Calculated properties

| formula | symmetry | system | method | remark | result | experimental value |
|---|---|---|---|---|---|---|
| CuCd2GaSe4 | I-42m, no. 121 | - | r²SCAN | - | bandgap temperature coefficient dE_g/dT at room temperature -0.21 meV/K; band gap ZPR -49 meV; band gap renormalization at room temperature -89 meV; thermal shift of the energy gap on going from 0 to 300 K -40 meV; mean optical dielectric constant 8.20 | - |
| RbPb2Br5 | I4/mcm, no. 140 | - | r²SCAN+rVV10 | - | mean atomic volume 31.7 Å³ per atom | volume 32.05 Å³/atom (diffraction) |
| Ba2CaGa2P4 | C2/m, no. 12 | free holes | r²SCAN+SOC | The undoped crystal's own electrons and holes change the coefficient by 10 μV/K or more up to 10¹⁹ per cm³ at 600 K and up to 10²⁰ at 900 K, and the second set's often at heavier doping and lower temperature too. Those values, of which some even have their sign reversed, hang on the gap, and on giving electrons and holes the same relaxation time. r2SCAN usually makes a gap too narrow. HSE06 gives these bands a gap of 0.86 eV | thermoelectric power (TEP) at 600 K with doping of 1e+18 per cubic centimetre 66 μV/K; thermoelectric power (TEP) at 600 K with doping of 1e+19 per cubic centimetre 466 μV/K; thermoelectric power (TEP) at 600 K with doping of 1e+20 per cubic centimetre 296 μV/K; thermoelectric power (TEP) at 600 K with doping of 1e+21 per cubic centimetre 108 μV/K | - |
| ScNi2Zn | I4/mmm, no. 139 | - | r²SCAN | - | interband imaginary permittivity ε″ at 0.5 eV 18; interband imaginary permittivity ε″ at 0.75 eV 19; interband imaginary permittivity ε″ at 1 eV 29; interband imaginary permittivity ε″ at 1.25 eV 17; interband imaginary permittivity ε″ at 1.5 eV 12; interband imaginary permittivity ε″ at 2 eV 12 | - |
| Ni4Pt | I4/m, no. 87 | - | r²SCAN | In frozen waves, with the same functional and other k-points, the mode nearest to the one at 147 cm⁻¹ lies at 158, so that frequency is doubtful | wavenumber shift per unit pressure of the highest-lying mode 2.8 cm-1/GPa; Grüneisen parameter of the highest-frequency mode 2.44; bulk modulus (K) 224 GPa | - |
| Ti2NbTe6 | C2/m | - | r²SCAN+rVV10 | - | nearest-neighbour bond length d(Ti–Te) 2.76 Å; nearest-neighbour bond length d(Nb–Te) 2.80 Å | - |
| K2SnCl6(10-2) slab | P21/c, no. 14 | Cl-terminated, with KCl beneath, from the bulk band edges | HSE06 | - | CBM depth below vacuum 3.91 eV | - |
| W2AlRh | Pmm2, no. 25 | - | LDA | - | ΔE_f -0.09 eV per atom | - |
| PtInTe | Pca21, no. 29 | - | r²SCAN | - | barycentre of the filled part of the Te 5s band referenced to the Fermi energy -11.59 eV; Te 5p electron count per atom (filled states) 4.0; barycentre of the filled part of the Te 5p band referenced to the Fermi energy -3.45 eV | - |
| CaY6Te8 | Fm-3m, no. 225 | - | r²SCAN+rVV10 | - | G 33.3 GPa; E-modulus 83.8 GPa; transverse contraction ratio 0.26; density ρ 5.74 g/cc; modulus of hydrostatic compression 57.9 GPa; universal anisotropy index (5G_V/G_R + K_V/K_R − 6) 1.8 | - |
| Cu3Sn(001) deposited on PtP2(100) | - | - | r²SCAN+rVV10 | this method failed a lab check: work of separation | separation work 1.98 J m⁻² | - |
| K3Co2Cl2F5 | Imm2, no. 44 | - | r²SCAN+U | - | mean local plus induced spin moment per Co atom 3 μ_B | - |
| BaSbTeO6 | P312, no. 149 | - | HSE06 | - | calculated direct gap E_g^dir 3.31 eV | - |
| C19H17BrO2 | P21, no. 4 | - | r²SCAN+rVV10 | - | calculated energy gap 3.40 eV | - |
| Cs2AcBiS4 | P2/m, no. 10 | - | r²SCAN+rVV10 shifted to the HSE06 gap | - | index of refraction at 589 nm for light polarized perpendicular to the ab-plane 2.45; refractive index along the a axis at 589 nm 2.59; refractive index along the b axis at 589 nm 2.67 | - |
| Rh2NiSn | I4/mmm | - | r²SCAN | - | Rh 4d partial density of states at the Fermi level per eV per Rh atom 0.59; Ni 3d partial density of states at the Fermi level per eV per Ni atom 1.15; Sn 5s partial density of states at the Fermi level per eV per Sn atom 0.028; Sn 5p partial density of states at the Fermi level per eV per Sn atom 0.17 | - |